DFT results

1. IrCuH8 [I-4]: r2SCAN+D4 ΔHf 0.1 eV/atom
2. Hg4CdO5 [Ama2]: r2SCAN+rVV10 volume 16 Å³ per atom
3. Pd2OCl2 [I41/amd]: rev-vdW-DF2 density 4.98 g/cc, energy above the convex hull of competing phases 43 meV per atom
4. Sn3Ge2SiN8 [Pm], neutral Sn vacancy (site 1 of 3), 28-atom cell, from the pure elements: PBE+D3(BJ) (remark: doubtful: it includes the strain energy of another functional's geometry) energy of formation 7.9 eV
5. cubic BAs, +1% equibiaxial strain in (001): GFN1-xTB (tight binding) volume 13 Å³ per atom [measured: unstrained BAs (F-43m): volume = 13.63 Å³/atom (diffraction)]
6. antifluorite Li2S, +3% equibiaxial strain in (110): HSE06@PBE calculated bandgap 4.2 eV
7. RbCdF3 [Pm-3m]: r2SCAN+rVV10 low-frequency dielectric constant 11
8. NaEuTa2O6 [Fm-3m]: DFT-r2SCAN (remark: the magnetic order is undecided) maximum on-site magnetic moment 6.81 μ_B, μ0M 0.64 T, Fermi-level spin polarization magnitude 10 %, energy change from FM to the most stable non-FM ordering 2 meV per magnetic atom
9. TlZnMoO4(OH) [Pna21]: r2SCAN+rVV10 ΔHf -1.7 eV/atom
10. AgPdSn2 [P-3m1]: DFT-r2SCAN product of resistivity and electron mean free path, averaged over directions 11.53 10⁻¹⁶ Ω m², in-plane ρ0 × λ (⊥ c) 10.31 10⁻¹⁶ Ω m², ρλ along the c-axis 15.08 10⁻¹⁶ Ω m², isotropic Poisson ratio (VRH) 0.378
11. (10-10) CrPtTe2 surface [P-3m1], slab thickness = 10.9 Å: DFT-PBE (remark: doubtful: the cells may differ in a second way, such as a distortion that only some of them made, so their differences needn't come from the stated change) DOS within ~0.2 eV of EF 0.451 states/eV per atom, spin polarization around the Fermi energy 22.82 %, largest single-site spin moment (m_max) 3.275 μ_B
12. La3AcTe2 [I4mm]: PBEsol with the coupling to phonons Sommerfeld constant γ 26.27 mJ/(mol K²)